Ti2Pd5Cu (I4/mmm, #139) by DFT (r2SCAN) → average Bader volume per Ti atom 9.7 Å³, average Bader volume per Pd atom 16.8 Å³, average Bader volume per Cu atom 12.8 Å³
Pt3In on ZnS(110) by DFT (r2SCAN) → γ_int 1.02 J m⁻²
Ca4Ir7Sb6 (Im-3m) by DFT (r2SCAN) → bulk resistivity at room temperature 97.0 μΩ·cm
monoclinic zirconium oxide (P21/c, #14), Mg on the Zr site, in the growth that favours it most by r2SCAN with HSE06 band edges (remark: further charges may be stable) → formation energy at the VBM for charge state 0 3.20 eV, formation energy at the VBM for charge state -2 5.71 eV
Ti2Sn3S7Se3 (P3m1, #156), +1.5% uniaxial strain along [11-20] by r2SCAN+D3(BJ) → lowest optical phonon frequency at Γ (imaginary shown as negative) 14.86 cm⁻¹
CsPrZnTe3 (Cmcm) by r2SCAN+rVV10 → single-axis rms displacement u_rms (Cs, 0 K) 0.052 angstrom, single-axis rms displacement u_rms (Pr, 0 K) 0.041 angstrom, single-axis rms displacement u_rms (Zn, 0 K) 0.053 angstrom, single-axis rms displacement u_rms (Te, 0 K) 0.042 angstrom
Sc12HfAl3 (P4/mmm, #123) by DFT (r2SCAN) → log-log slope of magnetic moment versus volume 2.04, bulk modulus B 64.7 GPa
Ti3PtN (Imma, #74) by DFT (r2SCAN) → principal EFG component Vzz at the N site -0.16 ×10²¹ V/m², asymmetry parameter of the electric field gradient at N 0.73, unsigned quadrupole coupling constant (QCC) of N 0.081 MHz, highest N NQR frequency 0.075 MHz
Ni3Sn(0001) slab (P63/mmc, #194), 8.4 Å film by DFT (r2SCAN) → surface energy γ 1.55 J m⁻²
CdZnSeS (R3m) by hybrid DFT (HSE06) → calculated band-gap energy 2.23 eV; vs experimental value: Cd0.5Zn0.5S0.5Se0.5 (wurtzite, P63mc): band gap = 2.45 eV (film, 300 K, optical transmission)
calcium hafnium sulfide (Pnma, #62), at 600 K by DFT (r2SCAN) → κL ∥ a (within one 100 nm grain) 1.1 W/m-K, single-grain lattice thermal conductivity κl (b axis, 100 nm grain) 1.1 W/m-K, lattice thermal conductivity along the c axis within a single 100 nm grain 1.0 W/m-K
Fr2AlTe3O12 (R-3m, #166) by DFT (r2SCAN) → intraband plasma frequency 0.82 eV, root mean square (RMS) electron velocity on the Fermi surface 1.05 ×10⁵ m/s, product of resistivity and mean free path 81.4 ×10⁻¹⁶ Ω m², lowest free-carrier plasma energy 0.64 eV, largest principal plasma frequency 1.09 eV, ρλ along the most favorable axis 47.9 ×10⁻¹⁶ Ω m²
MgScAu2 (P63/mmc) by DFT (PBEsol) → DOS near EF (about ±0.2 eV) 0.636 states/eV per atom, isotropic shear modulus μ (Hill approximation) 36.06 GPa, polycrystalline Young's modulus (Hill) 97.19 GPa, energy relative to the Fm-3m phase 53.45 meV per atom, Voigt-Reuss-Hill Poisson ratio ν_VRH 0.348, longitudinal sound velocity vl (polycrystalline) 3.895 km s⁻¹
Na3H2At (I4/mmm, #139) by DFT (r2SCAN) → unit-cell parameter a 4.582 angstrom, c-axis lattice parameter 12.07 angstrom, ρ_calc 3.683 g/cc, ⟨dNN⟩ 2.496 angstrom, shortest At–neighbor distance in the first coordination shell 3.240 angstrom, longest At bond length in the first coordination shell 3.240 angstrom
AsIO5 (Cc) by hybrid DFT (HSE06) → cell volume per atom 15.7 Å³/atom
Rb2Be2Si2O7 (Pnn2, #34) by DFT (r2SCAN) → αe 3.35, electron polaron binding energy 165 meV, electron polaron effective mass 1.0 m₀, Fröhlich coupling constant α for holes 9.02, average longitudinal optical (LO) phonon energy 47 meV